## CsICl6 [C2/c]
r²SCAN+rVV10 results
energy above hull (E_hull): 0.0 meV per atom
atomization energy per atom: 2.15 eV per atom
theoretical density: 3.31 g/cm^3
ΔE_f with SOC: -0.882 eV per atom

## Sc2S3 [R-3c]
r²SCAN results
energy above hull (E_hull): 37 meV per atom
atomization energy per atom: 5.54 eV per atom
theoretical density: 2.92 g/cm^3
experiment: Sc2S3 (Fddd): cohesive energy = 5.71 eV per atom (heats of formation); Sc2S3 (Sc2S3 type, orthorhombic, Fddd): density = 2.89 g/cm³ (298 K)

## orthorhombic FeAl6 [Cmcm], for T = 600 K
r²SCAN results
remark: metallic, and in good metals electrons carry most of the heat; by r2SCAN, their part is 18 W/(m K) at 300 K; the lattice part leaves out scattering by electrons, so may be too high
κ_lat (a axis): 2.6 W/m-K
κ_lat (b axis): 2.3 W/m-K
κ_L,c: 2.0 W/m-K

## Cs2Ba3Cu2Sb2S10 [C2/m]
r²SCAN+rVV10 results
second-order elastic constant C44: 21.0 GPa
second-order elastic constant C55: 18.6 GPa
second-order elastic constant C66: 17.1 GPa
second-order elastic constant C15: -3.4 GPa
second-order elastic constant C25: -1.4 GPa
second-order elastic constant C35: -6.3 GPa

## orthorhombic TiTaAl4 [Amm2]
MS-PBEl results
formation enthalpy: -0.33 eV per atom

## triclinic Ca2NbVO6 [P-1]
r²SCAN+U results
m_h* (3° from c*): 4.5 mₑ
m*_h (∥ [110]): 6.5 mₑ
m*_h (3° off [1−10]): 9.8 mₑ

## rutile SnO2 [P4_2/mnm]
r²SCAN results
remark: without LO-TO splitting
highest-frequency Γ mode without LO–TO splitting: 765 cm⁻¹
experiment: highest zone-centre phonon = 779.5 cm⁻¹ (rutile, powder, 80 K, Raman spectroscopy)

## rhombohedral NaTlB2Br8 [R-3]
r²SCAN+rVV10 results
electron DOS effective mass: 2.2 mₑ
N_C (300 K): 8.3e+19 per cm³
CB1–CB2 separation: 0.22 eV
m_h*: 6.0 mₑ
effective hole mass for density of states calculations: 12 mₑ
hole effective density of states (Nv) at 300 K: 1.1e+21 per cm³

## orthorhombic Mg2Pd5Al [Pbam], (100) surface, 5.4 Å thin film
PBEsol results
work function φ: 4.06 eV

## tetragonal Zr4Zn3In [P4/mmm]
r²SCAN results
reflectance at 450 nm: 54 %
reflectance at 550 nm: 55 %
reflectance at 633 nm: 54 %
reflectance at 650 nm: 53 %

## WCd11As24 [C222]
r²SCAN+rVV10 results
remark: the magnetic order is undecided
highest magnetic moment on any atom: 1.07 μ_B
μ_0M_s: 0.03 T
abs((N_↑ − N_↓)/(N_↑ + N_↓)) at E_F: 85 %
energy advantage of parallel spin alignment over the best alternative arrangement: 0.0 meV per magnetic atom

## orthorhombic Zn4Ta2O9 [Pbcn]
r²SCAN results
energy above hull (E_hull): 34 meV per atom
atomization energy per atom: 5.46 eV per atom
theoretical density: 7.72 g/cm^3
ΔE_f with SOC: -2.296 eV per atom

## triclinic CoNi7Ge8 [P-1]
r²SCAN results
modulus of elasticity in shear: 70 GPa
E: 181 GPa

## orthorhombic BaCaAl4O8 [Imm2]
r²SCAN results
formation enthalpy: -3.34 eV per atom

## NiIr2Zn5 [I4/mmm]
r²SCAN results
formation enthalpy: -0.23 eV per atom

## Sr2Pt4In3Ge [P-4m2]
r²SCAN results
formation enthalpy: -0.77 eV per atom

## LaAu2O4 [C2/c]
r²SCAN results
CBM effective mass: 6.40 mₑ

## Ca2CrTiO6 [P21/c]
r²SCAN+U results
energy above hull (E_hull): 23 meV per atom
theoretical density: 4.23 g/cm^3

## rhombohedral In4BAs5 [R3m]
PET-OMat-S (machine-learned potential) results
formation enthalpy: 0.03 eV per atom

## C22H22O4 [P-1]
r²SCAN+rVV10 results
effective mass of holes at 33° to the a-axis: 2.1 mₑ
m*_h (3° off [10−1]): 2.4 mₑ
effective mass of holes at 13° to the ac-plane normal: 6.1 mₑ

## Fm-3m Pd(100) on Pm-3m SrTiO3(100)
r²SCAN+rVV10 results
remark: this method failed a lab check: work of separation
work of separation: 1.87 J/m^2

## monoclinic Y4PTe2S [P2/m]
r²SCAN+rVV10 results
density of states at the Fermi level with spin-orbit coupling: 0.36 per eV per atom

## tetragonal SrMgPt2Sn [I-4m2]
GAM results
mean atomic volume: 23.7 Å³ per atom

## columbite-type CaNb2O6(110)/matlockite-type CaHBr(001) heterointerface
r²SCAN+rVV10 with HSE06 band edges results
valence band discontinuity ΔE_v (positive if higher in CaNb2O6): -1.25 eV
conduction band discontinuity ΔE_c (positive if higher in CaNb2O6): -1.12 eV

## delafossite AgAlO2 [R-3m]
DD-r²SCANH results
theoretical band-gap energy: 3.16 eV
experiment: optical gap = 3.6 eV (powder, diffuse reflectance)

## monoclinic Na3PaS4 [P2/c]
HSE06 results
theoretical band-gap energy: 3.00 eV

## trigonal BaCa2MgSi2O8 [P-3]
r²SCAN results
specific heat at constant volume at 298 K: 0.592 kJ/(kg K)

## HfPdNiAl [P63mc]
HSE06 results
formation enthalpy: -0.80 eV per atom

## trigonal ZrTi2Ni3Si3 [P3m1], (0001) in-plane biaxial strain of -1.5%
r²SCAN results
lattice parameter along the a axis: 3.914 Å
c lattice constant: 9.889 Å
theoretical density: 5.661 g/cm^3
mean nearest-neighbor separation: 2.394 Å
shortest Zr–neighbor distance in the first coordination shell: 2.455 Å
longest Zr bond length in the first coordination shell: 2.548 Å

## monoclinic ZrRhP [P2_1/m]
r²SCAN results
(ρλ)_max (worst transport axis): 61.5 ×10⁻¹⁶ Ω m²

## monoclinic Ba3Sc2Ge4O14 [C2]
r²SCAN results
average partial charge on barium by Bader partitioning: 1.64 e
average partial charge on scandium by Bader partitioning: 2.10 e
average partial charge on germanium by Bader partitioning: 2.44 e
average partial charge on oxygen by Bader partitioning: -1.35 e

## orthorhombic BaLa2O4 [Pnma]
r²SCAN results
modulus of elasticity in shear: 42.2 GPa
E: 109 GPa
Poisson coefficient: 0.29
theoretical density: 6.34 g/cm^3
bulk modulus: 82.2 GPa
universal elastic anisotropy index: 0.32